Computed values

kotulskite (PdTe) in P63/mmc by SevenNet-0 (machine-learned potential) => volume per atom 22.2 Å³/atom [experiment: volume 21.17 Å³/atom (diffraction)]
In5Sn3 in Cmcm by DFT-r2SCAN => volume per atom 30.1 Å³/atom
Ge5C3 in P-43m by DFT-PBE => volume per atom 14.9 Å³/atom
RbTbS2 in R-3m by r2SCAN+rVV10 => volume per atom 27.2 Å³/atom [experiment: volume 27.48 Å³/atom (293 K, diffraction)]